Computed values

MgZrGe [Pnma]; r2SCAN; average QTAIM charge of Mg 1.54 e; average QTAIM charge of Zr 1.08 e; average QTAIM charge of Ge -2.62 e
Bi₈Se₇ [P3̄m1]; r2SCAN+rVV10 (remark: without LO-TO splitting); highest-frequency Γ mode without LO–TO splitting 172 cm⁻¹
Cu₂GeO₃ [Cc], neutral O-site vacancy, under oxygen-rich conditions; r2SCAN; defect formation enthalpy ΔH_f 1.69 eV
amorphous Si₀.₈B₀.₂O₁.₂₄₄N₀.₄₃₇; r2SCAN+rVV10 (remark: a learned potential made the glass; the cells have voids); harmonic specific heat at 100 K 0.237 J/g·K; harmonic specific heat at 150 K 0.389 J/g·K; harmonic specific heat at 200 K 0.523 J/g·K; harmonic specific heat at 250 K 0.639 J/g·K; harmonic specific heat at 300 K 0.739 J/g·K; harmonic specific heat at 400 K 0.895 J/g·K
Na2ZnGe2Se6 [I4/mcm]; PBE; unit cell dimension a 7.975 angstrom; c 19.050 angstrom; vs experiment: a = 7.757, c = 18.734 Å (293 K, diffraction)
Cs₂AgVS₄ [Fddd]; r2SCAN and r2SCAN+rVV10; highest infrared-active longitudinal optical mode frequency 479 cm⁻¹
zirconium disilicide [Fddd]; r2SCAN; average QTAIM charge of Zr 1.38 e; average QTAIM charge of Si -0.69 e
Pt₅InP [P4/mmm]; r2SCAN; rms electron velocity at the Fermi level 6.37 10⁵ m/s; intraband plasma frequency for a-axis polarisation 3.24 eV; Drude plasma frequency for E ∥ b 3.24 eV; ω_p (E ∥ c) 3.90 eV
nickel thiophosphate [C2/m]; rVV10 (remark: in its own antiferromagnetic order); net magnetization 0.00 μB per atom
KNi₂S₂ [I4/mmm]; r2SCAN; on-site magnetic moment m_Ni 1.10 μ_B; on-site magnetic moment m_S 0.23 μ_B
Mg₃Au [P6₃/mmc]; r2SCAN; pressure shift rate of the highest-frequency vibrational mode 7.2 cm-1/GPa; −d ln ω_max/d ln V 1.56; minimum Grüneisen coefficient of vibrational modes with wavenumbers of at least 50 cm-1 0.2; volumetric elastic modulus 64 GPa
gallium(III) nitride, complex formed by a substitutional Zn impurity at the Ga site and a substitutional Li impurity at the Ga site; HSE06 (remark: the host may rearrange around Li_Ga–Zn_Ga(0)); total magnetization for charge state q = 0 1 μ_B
NbPd3 [P63/mmc]; r2SCAN; unscreened free-carrier plasma energy ħω_p 3.93 eV; smallest principal Drude plasma energy ħω_p 3.05 eV; position of the lowest plasmon resonance 9.30 eV; solar absorptance α_s (opaque) 40 %; visible light transmittance of a 10 nm film 10 %; energy width ΔE of the hyperbolic window 0.00 eV
Hf₃Ge [P4₂/n]; r2SCAN; rms displacement of Hf along c at 298 K 0.076 angstrom; u_rms,⊥c(Hf, 298 K) 0.070 angstrom; rms displacement of Ge along c at 298 K 0.068 angstrom; u_rms,⊥c(Ge, 298 K) 0.069 angstrom
RhCo₃Al₄ [P4/mmm], [001] axis strained by +2.25%, remaining dimensions unchanged; r2SCAN; mean nearest-neighbor separation 2.487 angstrom; minimum first-shell coordination distance d_min of Rh 2.568 angstrom; largest Rh–ligand distance in the first coordination shell 2.991 angstrom
FeSc₇Br₁₂ [R3̄]; r2SCAN+rVV10; ΔE to next VB (same spin) 0.00 eV